compound & space group & system & theory & remark & result & lab value \\
\hline
ordered In₀.₅Al₀.₅N & #156 & biaxially strained by +0.5% in the (11-20) plane & PET-MAD-S 1.6 (machine-learned potential) & - & average volume per atom 13.0 Å³/atom & - \\
orthorhombic perovskite praseodymium indate & - & In-on-Pr antisite & r2SCAN with HSE06 band edges & further charges may be stable & luminescence band width at 300 K for capture of a hole by the defect with charge -2 0.59 eV & - \\
ordered ScSb₀.₇₅As₀.₂₅ & #65 & - & r2SCAN & - & C11 132 GPa; C12 28.0 GPa; C13 65.0 GPa; C22 168 GPa; C23 28.6 GPa; C33 129 GPa & - \\
HfPdCu4 & F-43m & - & r2SCAN & - & dip position in the reflection spectrum 740 nm; reflectance at the local minimum of the reflection spectrum 35 % & - \\
La4FeSn & P-1 & - & r2SCAN & - & magnitude of the spin contribution to the iron magnetic moment in the presence of SOC 2.63 μB & - \\
Ca₅F₂N₄Ti & #38 & - & r2SCAN shifted to the HSE06 gap & - & static refractive index n(0) 2.14; high-frequency dielectric constant 4.58; index of refraction at 589 nm 2.24; long-wavelength Δn 0.010; birefringence value (Δn) at λ = 589 nm 0.017; Abbe's number 15 & - \\
CuPt₃ & #166 & - & r2SCAN & - & average volume per atom 14.5 Å³/atom & - \\
Co₃Fe₂Si & #65 & - & r2SCAN & - & real part of the dielectric function at 633 nm 3.0; optical dielectric constant (imaginary part, 633 nm) 21 & - \\
AgLa₄Te₃ & #13 & - & r2SCAN+rVV10 & - & first-neighbor distance r(Ag–La) 3.16 angstrom; first-neighbor distance r(La–Te) 3.20 angstrom & - \\
AgInMn₂S₄ & #121 & - & r2SCAN & - & F_vib(50 K) 34 meV atom⁻¹; F_vib(100 K) 29 meV atom⁻¹; F_vib(200 K) 9 meV atom⁻¹; F_vib(298 K) -22 meV atom⁻¹; F_vib(600 K) -157 meV atom⁻¹; F_vib(1000 K) -396 meV atom⁻¹ & - \\
C₁₆H₁₆CdN₆O₈ & #2 & - & r2SCAN and r2SCAN+rVV10 & - & highest longitudinal-optic (LO) polar mode frequency 3195 cm⁻¹ & - \\
AlCY & #63 & - & r2SCAN+rVV10 & - & density of states at the Fermi energy 0.12 per eV per atom & - \\
Ge₁₅PtSe₈Te₈(103) surface & #1 & - & r2SCAN & may be polar & surface energy 0.20 J m⁻² & - \\
MoSeS & P-3m1 & Se on Mo's site & DD-RSH-CAM & - & transition level ε(0/-) measured from the VBM 0.62 eV; transition level ε(0/-) measured down from the CBM 0.65 eV & - \\
Ac2PuO6 & Pnnm & - & r2SCAN+U & - & average QTAIM atomic volume of Ac 24.5 Å³; average QTAIM atomic volume of Pu 14.0 Å³; average QTAIM atomic volume of O 18.0 Å³ & - \\
magnesium telluride & #136 & - & r2SCAN & - & average volume per atom 35.2 Å³/atom & MgTe (P63mc): volume 33.00 Å³/atom (diffraction) \\
AlCo₂SbTa₂ & #122 & - & GW (G₀W₀@r2SCAN) & - & calculated electronic band gap 1.22 eV & - \\
Ag₂LiPS₄ & #121 & S vacancy defect & HSE06 & - & transition level ε(2+/+) measured from the VBM 0.25 eV; transition level ε(2+/+) measured down from the CBM 2.51 eV; transition level ε(+/0) measured from the VBM 0.45 eV; transition level ε(+/0) measured down from the CBM 2.31 eV & - \\
As₂La₃N₃Ni₂(101) surface & #139 & Ni-terminated, with As beneath & r2SCAN & - & work function Φ 3.41 eV & - \\
Gd(SO4)(OH) & P21/c & (10-2) surface, ending in O over O and H & r2SCAN & - & surface energy 0.31 J m⁻² & - \\
BaO₄Ra₃ & #65 & - & r2SCAN & doubtful & effective mass of electrons 0.50 m_e & - \\
Ag3Te2 & P-421m & - & r2SCAN+rVV10 & - & PDOS(EF) of silver 4d orbitals per eV per atom of Ag 0.26; PDOS(EF) of tellurium 5s orbitals per eV per atom of Te 0.010; PDOS(EF) of tellurium 5p orbitals per eV per atom of Te 1.38 & - \\
PdTa & #129 & biaxially strained by +3% in the (001) plane & PET-OMat-S (machine-learned potential) & - & softest optical mode frequency at q = 0 (negative if unstable) 117.6 cm⁻¹ & - \\
Ge₅Si & #189 & - & HSE06 & - & calculated lowest direct bandgap 0.587 eV & - \\